DFT results

* CsPbHfF7 [C2/c]: DFT-PBE average volume per atom 17.8 Å³/atom
* K [Fm-3m]: vdW-DF2 average volume per atom 63.5 Å³/atom; vs lab value: K (Im-3m): volume 75.62 Å³/atom (diffraction)
* rock-salt NbC [Fm-3m], -0.75% uniaxial strain along [001]: DFT-r2SCAN average volume per atom 11.2 Å³/atom; vs lab value: unstrained NbC (Fm-3m): volume 11.16 Å³/atom (diffraction)
* AuGa2 [Fm-3m], at 2.5 GPa: PBE+D3 average volume per atom 18.5 Å³/atom; vs lab value: AuGa2 (Fm-3m) at ambient pressure: volume 18.57 Å³/atom (diffraction)
* Ta2WCN2 [P3m1]: DFT-PBE average volume per atom 10.9 Å³/atom
* LaHfF7 [P2_1/m]: DFT-r2SCAN average volume per atom 13.0 Å³/atom
* Ba3CdTa2O9 [P-3m1]: r2SCANh average volume per atom 14.5 Å³/atom
* NiAlSi [F-43m]: DFT-r2SCAN average volume per atom 13.7 Å³/atom
* B1 hafnium(III) nitride, -2.4% (110) biaxial strain: DFT-PBE average volume per atom 11.2 Å³/atom; vs lab value: unstrained HfN (Fm-3m): volume 11.53 Å³/atom (diffraction)
* K2Mg2H3F3 [R-3m]: r2SCAN+rVV10 average volume per atom 12.5 Å³/atom
* GeMoO4 [I4_1/a]: DFT-r2SCAN average volume per atom 12.6 Å³/atom
* wolframite-type magnesium wolframate: r2SCAN+U average volume per atom 10.9 Å³/atom; vs lab value: volume 10.98 Å³/atom (diffraction)